Simulation summary

| formula | space group | case | method | remark | result | measured |
|---|---|---|---|---|---|---|
| Mn2FeSi | F-43m | - | r²SCAN | - | permittivity at 633 nm (ε1) 16; permittivity at 633 nm (ε2) 23 | - |
| CoSe | P-3m1 | neutral Co interstitial, 36-atom cell, Co-rich | r²SCAN | doubtful: it includes the strain energy of another functional's geometry | defect formation energy 1.30 eV | - |
| Cu₆SnSb | Fm-3m, cubic | - | GGA-PBEsol | - | bulk modulus 130 GPa | - |
| K3La3ZrSe8 | R-3m | - | r2SCAN+rVV10 | - | distance to the next valence band 0.00 eV | - |
| K₂In₂SnO₆ | C2/m, monoclinic | - | r²SCAN | - | volume 15.5 Å³ per atom | - |
| C40 VSi2 | P6422 | - | GGA-PBEsol | - | volume 12.4 Å³ per atom | volume = 12.82 Å³/atom (diffraction) |
| Na₂PuZr₂Te₆ | C2/m, monoclinic | - | r2SCAN+rVV10 | - | volume 31.5 Å³ per atom | - |
| ZnIn₂SiN₄ | I-42m, tetragonal | - | r²SCAN | - | lowest optical phonon at the zone centre (negative if imaginary) 145.5 cm⁻¹ | - |
| Ba3Sr3Sb2N2 | P63/mmc | electrons | HSE06 with spin–orbit coupling | - | Seebeck coefficient at 600 K (doping 1e+18 per cm³) -568 μV/K; Seebeck coefficient at 600 K (doping 1e+19 per cm³) -372 μV/K; Seebeck coefficient at 600 K (doping 1e+20 per cm³) -194 μV/K; Seebeck coefficient at 600 K (doping 1e+21 per cm³) -70 μV/K | - |
| YPtGe₂ | Immm, orthorhombic | neutral germanium vacancy, Wyckoff position 8l (0, 0.35, 0.2), in the Ge-rich limit | r²SCAN | - | unrelaxed formation energy 1.71 eV; change of net moment 0.0 μB | - |
| Rb2MnCl6 | Fm-3m | - | r2SCAN+U+rVV10 | - | bulk modulus 19 GPa | - |
| Mg₁₀Si₃O₁₄F₄ | Pnnm, orthorhombic | - | r2SCAN shifted to the HSE06 gap | - | refractive index at long wavelengths 1.60; electronic permittivity 2.57; refractive index at 589 nm 1.61; birefringence at long wavelengths 0.009; birefringence at 589 nm 0.009; Abbe number 85 | - |
| Y₂Ir₅InGa₂ | P4/mbm, tetragonal | - | r²SCAN | - | electrons per atom (filled shells, In 5p) 2.2; band centre from the Fermi level (filled shells, In 5p) -3.27 eV; electrons per atom (filled shells, Ga 4s) 1.1; band centre from the Fermi level (filled shells, Ga 4s) -7.81 eV; electrons per atom (filled shells, Ga 4p) 2.2; band centre from the Fermi level (filled shells, Ga 4p) -3.87 eV | - |
| ScZrFeIr | F-43m, cubic | - | r²SCAN | - | interband ε2 (0.5 eV) 47; interband ε2 (0.75 eV) 43; interband ε2 (1 eV) 32; interband ε2 (1.25 eV) 23; interband ε2 (1.5 eV) 22; interband ε2 (2 eV) 21 | - |
| FrPdH | Cmcm, orthorhombic | - | r2SCAN+rVV10 | - | nearest neighbours (Pd–H) 1.73 Å; nearest neighbours (Fr–H) 3.14 Å | - |
| LiFe₂F₆ | P4₂nm, tetragonal | - | r2SCAN+U | - | mean Bader basin volume (Li) 3.0 Å³; mean Bader basin volume (Fe) 8.4 Å³; mean Bader basin volume (F) 13.5 Å³ | - |